1. Hf1 N2 Zr1 (space group Pmma): PET-OMAD-S (machine-learned potential) V/N 11.5 A^3/atom
2. Al12 Co1 Mn1 (space group Amm2): r²SCAN V/N 14.8 A^3/atom
3. Ba1 Co1 La2 (space group R-3m): HSE V/N 38.1 A^3/atom
4. Cd2 Hg1 S1 Te2 (space group Imm2): MACE-MPA-0 (machine-learned potential) V/N 33.2 A^3/atom
5. Ac3 Na1 Se4 (space group Cmmm): r2SCAN+rVV10 V/N 30.5 A^3/atom
6. CaIrBe (space group P4/nmm): r2SCAN+rVV10 V/N 20.6 A^3/atom
7. Ge2 Nb1 Ti1 Y2 (space group P-4m2): PET-OMat-S (machine-learned potential) V/N 21.2 A^3/atom
8. δ-Y2S3 (space group P21/m): vdW-DF3-opt2 V/N 23.4 A^3/atom [experiment: volume 23.57 Å³/atom (293 K, diffraction)]
9. Cd31 Hg5 Se8 Te28 (space group P-4m2): r2SCAN+rVV10 V/N 33.0 A^3/atom
10. La3 O1 Zr1 (space group Pm-3m): r2SCAN+rVV10 V/N 26.0 A^3/atom
11. Ba4 Br3 H4 I1 (space group I4mm): SCAN V/N 26.3 A^3/atom
12. Mg1 O2 Zn1 (space group P4/mmm), SL with (m, n) = (1, 1): PBEsol+D3(BJ) V/N 9.3 A^3/atom
13. Ca6Sn2NCl (space group Fm-3m): r2SCAN+rVV10 V/N 25.7 A^3/atom
14. Cu1 K1 O4 P1 (space group P21): r2SCAN+U V/N 14.1 A^3/atom [experiment: volume 14.19 Å³/atom (diffraction)]
15. At2 Cl2 Cs2 Sn1 (space group I4/mmm): SCAN V/N 43.5 A^3/atom
16. LaRu6Ge3Si (space group P-6m2): r²SCAN V/N 15.5 A^3/atom